DFT results

CdHg₃Te₄ (space group I4̄2m, No. 121), at 1 GPa
functional: r²SCANh
computed energy gap: 0.38 eV

Ag₃SbTe₃ (space group R3c, No. 161)
functional: r²SCAN+rVV10
volume per atom: 28.5 Å3/atom

Mg3Au (space group P-3c1), (10-11) surface, ending in Mg over MgAu and Au
functional: r²SCAN
E_vac − EF: 3.63 eV

CdSnSbAs (space group I212121), at 300 K
functional: r²SCAN+rVV10
phonon frequency at which cumulative κ_lat reaches 50% of the total: 25 cm^-1
phonon frequency at which cumulative κ_lat reaches 90% of the total: 77 cm^-1

GaGeF5 (space group Immm), electrons
functional: HSE06 + spin-orbit coupling
thermoelectric power (TEP) at 600 K with doping of 1e+18 per cubic centimetre: -630 uV/K
thermoelectric power (TEP) at 600 K with doping of 1e+19 per cubic centimetre: -432 uV/K
thermoelectric power (TEP) at 600 K with doping of 1e+20 per cubic centimetre: -241 uV/K
thermoelectric power (TEP) at 600 K with doping of 1e+21 per cubic centimetre: -82 uV/K

CoSb₂S₂O₄F₁₂ (space group P1̄, No. 2)
functional: r²SCAN+U+rVV10 shifted to the HSE06 gap
RI (long-wavelength limit): 1.55
electronic contribution to the dielectric constant: 2.41
n at 589 nm: 1.57
zero-frequency electronic birefringence Δn(0): 0.139
birefringence at 589 nm: 0.150
Abbe number: 39

Mg₂Mn₃O₈ (space group P6₃mc, No. 186)
functional: r²SCAN+U
density of states effective mass for electrons: 1.9 m0
NC (300 K): 6.4e+19 per cm³
energy separation to the next conduction band of the same spin: 0.06 eV
exchange splitting between the conduction band minima of the two spin channels: 0.63 eV
hole effective mass: 5.1 m0
hole DOS effective mass: 4.4 m0

SrLa₂Se₂S₂ (space group Pnma, No. 62)
functional: Meep, on r²SCAN with the gap of HSE06
wire grid polarizer contrast ratio at 248 nm: 34.2 dB
wire-grid transmission for the passed polarisation at 248 nm: 44 %

WSe₂ (tungsten(IV) selenide) (space group P6̄m2, No. 187), electron transport
functional: r²SCAN + spin-orbit coupling
remark: The undoped crystal's own electrons and holes change the coefficient by 10 μV/K or more up to 10¹⁸ per cm³ at 900 K, and the second set's often at heavier doping and lower temperature too. Those values hang on the gap, and on giving electrons and holes the same relaxation time. r2SCAN usually makes a gap too narrow. HSE06 gives these bands a gap of 1.42 eV
thermoelectric power (TEP) at 300 K with doping of 1e+18 per cubic centimetre: -516 uV/K
thermoelectric power (TEP) at 300 K with doping of 1e+19 per cubic centimetre: -320 uV/K
thermoelectric power (TEP) at 300 K with doping of 1e+20 per cubic centimetre: -153 uV/K
thermoelectric power (TEP) at 300 K with doping of 1e+21 per cubic centimetre: -70 uV/K

AgCr(PO₄)₂ (space group P1̄, No. 2)
functional: r²SCAN+U
magnetic moment at the Ag site: -0.42 Bohr magnetons
magnetic moment at the Cr site: 1.76 Bohr magnetons

C₉H₁₀N₄O₂ (space group P1̄, No. 2)
functional: r²SCAN+rVV10
volume per atom: 9.2 Å3/atom

lacunar spinel GaV₄Se₈ (space group F4̄3m, No. 216)
functional: PBE0
magnetization M: 0.54 Bohr magnetons per atom
observed: GaV4Se8 (rhombohedral lacunar spinel, R3m): saturation moment per atom = 0.06462 μB (single crystal, in a saturating field, SQUID magnetometry)